DFT results

Crystal, Space group, System, Functional, Remark, Result, expt.
α-CsPbI3, Pm-3m, -, r2SCAN+rVV10 shifted to the HSE06 gap, -, direct-transition absorption coefficient α(589 nm) 4.0 per μm; ideal PCE at 0.5 μm absorber thickness (direct transitions only) 25.9 %, -
ZrRh3Ge2, P63/mmc, (10-13) surface, r2SCAN, -, surface energy γ 1.86 J/m2, -
IrCoTa, Pmmm, (1+1) SL, r2SCAN, -, density of states within about 0.4 eV of the Fermi energy 0.566 states/eV per atom, -
ZnNaHP2O7, P-1, -, r2SCAN, -, high-frequency dielectric constant 2.66; vibrational part of the static dielectric constant 5.31; refr. index 1.63; linear birefringence 0.060; reflectance R (hν < E_g) 0.057; electronic polarisability 11.0 Å³ per formula unit, -
InNi4Ca2As3, P-4m2, -, r2SCAN, -, formation energy from the elements -0.62 eV/atom, -
CsCl-type TlI, Pm-3m, -, r2SCAN+rVV10, -, cell volume per atom 36.7 Å³/atom, volume = 36.99 Å³/atom (diffraction)
PdTeO3, P21/m, -, r2SCAN+rVV10, -, Te–O nearest-neighbor distance 1.89 Å; Pd–O nearest-neighbor distance 2.02 Å, -
amorphous As25Se75, -, -, r2SCAN+D3, a learned potential made the glass, formation energy 0.020 eV/atom, -
MnSr2Cl6, P21/c, -, r2SCAN+U+rVV10, -, magnetic moment per atom 0.00 μ_B/atom, -
CdTeO3, P21/c, -, r2SCAN, -, oxygen 2p occupation number per atom 5.1; normalized first moment of the occupied O 2p projected density of states about the VBM -2.54 eV, -
HfSiO4, I41/amd, V(O)-N(O) associate, r2SCAN, the host may rearrange around N_O–v_O(+6); N_O–v_O(+6) may not be converged, binding energy of the complex (energy cost of separating the pair) for (N(O)-V(O)) (q = +6) from N(O) (q = +4) + V(O) (q = +2) -1.50 eV, -
SnY2CaC, P4/mmm, -, r2SCAN, -, perceptual lightness L* 70; a* value 2; colour coordinate b* 0.00; C* value in CIELAB color space 2, -
NiGeTeO6, P312, -, r2SCAN+U, -, crystallographic density D_x 6.18 g/cc; energy relative to competing phases 19 meV atom⁻¹, -
SnPt4Sr, F-43m, -, r2SCAN, -, formation energy from the elements -0.59 eV/atom, -
Sn4Au3Ba2As, P-4m2, -, PET-MAD-S 1.6 (machine-learned potential), -, cell volume per atom 26.8 Å³/atom, -
Pd8Ga, I4/mmm, -, GFN1-xTB (tight binding), without LO-TO splitting, ω_max(Γ) 173 cm^-1, -
CaAs(10-10) surface, P-62m, film 11.3 angstroms in thickness, LDA, -, density of states within about 0.2 eV of the Fermi energy 0.256 states/eV per atom, -
BaSiTe3, C2/m, -, PBEsol, -, lowest ω_opt(Γ) (< 0 if imaginary) 21.31 cm^-1, -
orthorhombic Cu3Sn(001)/monoclinic zirconium tritelluride (001) stack, -, -, r2SCAN+rVV10, -, W_sep 0.650 J/m2; smallest cross-interface atomic separation 2.76 Å; contact potential difference Φ(Cu3Sn) − Φ(ZrTe3) -0.436 eV, -
Fe5O7, Cm, "O 1s core level, reference: IrO2, in space group 136", r2SCAN, -, E_B referred to the Fermi level 529.32 eV; XPS binding energy shift -0.68 eV; initial-state contribution to the binding energy shift -0.90 eV; final-state contribution to the CLS 0.21 eV, -
Mo8W, I4/mmm, -, PBEsol+DMFT, -, largest paramagnetic-state d-shell local moment at long times 0.073 μB; largest equal-time local magnetic moment of any d shell 1.747 μB; quasiparticle mass enhancement 1/Z 1.092, -
tetragonal Rb2CaH4(001)/half-Heusler DyNiSb(100) stack, -, -, r2SCAN+rVV10, -, W_sep 0.90 J/m2; smallest cross-interface atomic separation 1.69 Å; potential step due to the interface dipole -2.92 eV, -
tetragonal zinc tin phosphide (110)/cubic cadmium fluoride (110) stack, -, -, r2SCAN+rVV10, -, W_sep 1.31 J/m2; smallest cross-interface atomic separation 2.06 Å; potential step due to the interface dipole 0.92 eV, -
SnRu2Y3, P4/mmm, -, r2SCAN, -, DOS at E_F with SOC 0.40 per eV per atom, -